Simulation summary

BeZnSi2As4 (space group I-4, no. 82), substitutional C on the As site (C_{As}) by DFT-HSE06 => acceptor ionization energy (0/-) 0.05 eV, (0/-) defect level below the bottom of the conduction band 1.71 eV
Na2PdH4 (space group I4/mmm, no. 139), valence-band holes by r2SCAN+SOC => Seebeck coefficient (1e+18 cm⁻³ doping, 900 K) 796 μV K⁻¹, Seebeck coefficient (1e+19 cm⁻³ doping, 900 K) 597 μV K⁻¹, Seebeck coefficient (1e+20 cm⁻³ doping, 900 K) 399 μV K⁻¹, Seebeck coefficient (1e+21 cm⁻³ doping, 900 K) 204 μV K⁻¹
Pt2PdGa (space group Fmmm, no. 69) by DFT-r2SCAN => stiffness matrix element C11 259 GPa, stiffness matrix element C12 188 GPa, stiffness matrix element C13 194 GPa, stiffness matrix element C22 236 GPa, stiffness matrix element C23 175 GPa, stiffness matrix element C33 285 GPa
AgFe(CO3)2 (space group R-3, no. 148), at T = 300 K by r2SCAN+U => κ_L,a 4.1 W m-1 K-1, κ_lat (b axis) 4.1 W m-1 K-1, phonon thermal conductivity parallel to c 1.9 W m-1 K-1
Mg2Zn2SeTe3 (space group P-4m2), +0.75% shear strain between [100] and [001] by DFT-PBEsol => wavenumber of the lowest-lying optical phonon at the Brillouin zone centre (negative if imaginary) 36.61 cm⁻¹
InAlRuO6 (space group P-31c, no. 163), at T = 600 K by DFT-r2SCAN => median mean free path of heat carriers 19 nm, median speed of heat-carrying phonons 3.3 km s⁻¹, median lifetime of heat-carrying phonons 5.4 ps
NaGeTeO5 (space group C2/c) by DFT-r2SCAN => magnitude of C_Q(Ge) 9.97 MHz, highest NQR transition frequency for Ge 1.55 MHz, EFG V_zz (Te) 6.81 ×10²¹ V/m², Te quadrupolar asymmetry parameter η_Q 0.80
chalcocyanite (CuSO4), (011)-oriented surface, top layer half a plane of CuO2, then O by DFT-r2SCAN => out-of-plane displacement of outer copper atoms (positive away from the slab centre) -0.91 angstrom
HfCu4Al8 (space group I4/mmm, no. 139) by DFT-r2SCAN => λ at the reflectance dip 450 nm, R_min at the reflectivity dip 60 %
amorphous Sb20Ge18Se62 by r2SCAN+rVV10 (remark: a learned potential made the glass) => density 4.71 g/cc
InSb2S4F, sheet by DFT-HSE06 => calculated largest eigenvalue gap in the neighborhood of the Fermi level 2.539 eV, calculated electronic gap between occupied and empty levels 2.539 eV
BaSn2S5 (space group Pccn, no. 56) by optB86b-vdW => cell volume per atom 25.2 Å^3/atom [experiment: volume = 25.21 Å³/atom (293 K, diffraction)]